First-principles data

Within r2SCAN, Sr4Ru6O18F in I23 is found to have an energy of formation of -1.86 eV per atom.
PtAl in P4/nmm was studied in PBEsol, where its energy of formation equals -0.96 eV per atom. Measurements on PtAl (P213) find a formation enthalpy of -199.9 kJ/mol (quoted from the de Boer and Pretorius compilations).
LiMgGa4 in P-6m2 was studied in r2SCAN, where its energy of formation equals -0.23 eV per atom.
YAgGa6 in P4/mmm was studied in r2SCAN, where its energy of formation equals -0.25 eV per atom.
Within r2SCAN, Zr4Nb2C3S3 in C2/c is found to have an energy of formation of -1.35 eV per atom.
TiPd4Sn in C2/m was studied in r2SCAN, where its energy of formation equals -0.57 eV per atom.
Within r2SCAN, YPt2GeSi in P4/nmm is found to have an energy of formation of -1.06 eV per atom.
Within HSE06, ZnC2N2S2 in C2/m (remark: doubtful: it includes the strain energy of another functional's geometry) is found to have an energy of formation of 0.08 eV per atom.
C14H10HgN6S2 in C2/c was studied in r2SCAN+rVV10, where its energy of formation equals 0.13 eV per atom.
Zr2NbCo2 in Immm was studied in r2SCAN, where its energy of formation equals -0.14 eV per atom.
Within r2SCAN, Pt4AlSi in P4/mmm is found to have an energy of formation of -0.86 eV per atom.
YSBr in Pmmn was studied in r2SCAN+rVV10, where its energy of formation equals -2.30 eV per atom.